First-principles data

LiBaBr3 (Cmcm, orthorhombic) / HSEsol / calculated E_g^dir 5.33 eV / ρ 4.56 g/cm3
ZrCo4Si2 (P42/mnm, tetragonal) / r²SCAN / E_form -0.5 eV/atom
Cu2ZrTeI4 (I4) / PBEsol / mean atomic volume 30 Å³ per atom
ZnSe (zinc selenide) (Fm-3m, cubic) / PET-OMat-S (machine-learned potential) / E_form -0.4 eV/atom [measured: ZnSe (F-43m): formation enthalpy -163 kJ/mol (298 K)]
Li2SbAsTe4 (R-3m, rhombohedral) / r2SCAN+rVV10 / ρ 5.62 g/cm3 / energy above the convex hull of competing phases 45 meV per atom / cohesive energy 2.83 eV/atom
Li3B2O4F (C2/c, monoclinic) / r²SCAN / ρ 2.42 g/cm3 / energy above the convex hull of competing phases 44 meV per atom / cohesive energy 5.58 eV/atom
zinc-blende gallium arsenide / r²SCAN / calculated band gap E_g 0.9 eV [measured: band gap 1.42 eV (zincblende, 298 K)]
Tl2ReBr6 (I4/m) / r2SCAN+rVV10 / ρ 6.64 g/cm3 / energy above the convex hull of competing phases -81 meV per atom / cohesive energy 3.13 eV/atom
MoTaW2 (P4/mmm) / r²SCAN / C13 175.8 GPa / C33 483.8 GPa / C44 110.0 GPa / free-carrier plasma energy averaged over all directions 6.812 eV / free-carrier plasma energy in the ab plane 6.757 eV / Drude plasma energy ħω_p along the c axis 6.921 eV
wurtzite germanium carbide, (0001) plane strained biaxially by +2% / AM05 / calculated minimum direct band gap 2.289 eV
TlCaI3 (R3c, rhombohedral) / a learned potential, harmonic, on a structure that the potential relaxed and DFT didn't / MLIP-predicted lowest ω_opt(Γ) (< 0 if imaginary) 28 cm-1 / highest zone-centre mode wavenumber from an ML force field neglecting LO/TO splitting 187 cm-1 / lowest cell-doubling zone-boundary phonon frequency (MLIP, imaginary modes shown as negative) 11 cm-1 / MLIP minimum phonon frequency ω_min (negative if imaginary, otherwise 0) 0 cm-1 / phonon ω_max (MLIP) 208 cm-1 / average phonon frequency from a machine-learning interatomic potential 79 cm-1
SrHgPb (P63mc, hexagonal) / r2SCAN with spin-orbit coupling / average spin splitting at the Fermi level (r2SCAN) 81 meV
PtAg (I41/amd, tetragonal) / PBEsol / bulk resistivity at room temperature 12 μΩ-cm
ZrNbSi2 (R-3m, rhombohedral) / SevenNet-0 (machine-learned potential) (remark: doubtful: it relaxed to a cell whose proportions differ from the given one's by over 8%) / C44 99.67 GPa / VRH Poisson's ratio 0.382 / v_L (polycrystal) 5.882 km s⁻¹ / shear sound speed (polycrystalline) 2.570 km s⁻¹ / θ_D^el 329.4 K
RbK7ZnSn (P3m1, trigonal), wavelength: 633, thickness: 10 / r²SCAN / red–green coordinate a* 32 / CIELAB yellow-blue coordinate b* 0.00 / C* value in CIELAB colour space 32 / solar absorptance α_s (flat surface) 36 % / visible light transmittance of a film 10 nm thick 85 % / bandwidth of hyperbolic dispersion 0.10 eV
layered LiRhO2, uniaxially strained by -0.8% along [11-20] / PET-OMat-S (machine-learned potential) (remark: without LO-TO splitting) / highest Γ-point phonon frequency 495 cm-1
NaZn4As3 (R-3m, rhombohedral) / r²SCAN / mean atomic volume 20 Å³ per atom [measured: volume 20.61 Å³/atom (200 K, diffraction)]
NiAs-type SnCu, pressurized to 2 GPa / r²SCAN / lowest Γ-point phonon frequency excluding acoustic modes (imaginary reported as negative) 114.9 cm-1
Cu2SiSe3 (Cc, monoclinic) / r²SCAN / ρ 5.26 g/cm3 / energy above the convex hull of competing phases 17 meV per atom / cohesive energy 3.70 eV/atom [measured: density 5.15 g/cm³ (β, monoclinic)]
MoAsI (R3m, rhombohedral), 2D slab, 5-layer slab / PBE+D3(BJ) / cleaving energy 1.2 J/m²
Tl2SiTe3 (P-1) / r2SCAN+rVV10 / ρ 6.70 g/cm3 / cohesive energy 3.08 eV/atom
ThCu2 (P6/mmm) / r²SCAN / mean atomic volume 19 Å³ per atom [measured: volume 19.02 Å³/atom (diffraction)]
CsAuS2 (P4/mbm, tetragonal) / r2SCAN+rVV10 / frequency of the softest optical mode at the Brillouin-zone center 23 cm-1 / highest phonon frequency at Γ with the non-analytical term correction 357 cm-1
LaLuS3 (Cmcm, orthorhombic) / r²SCAN / E_form -2.4 eV/atom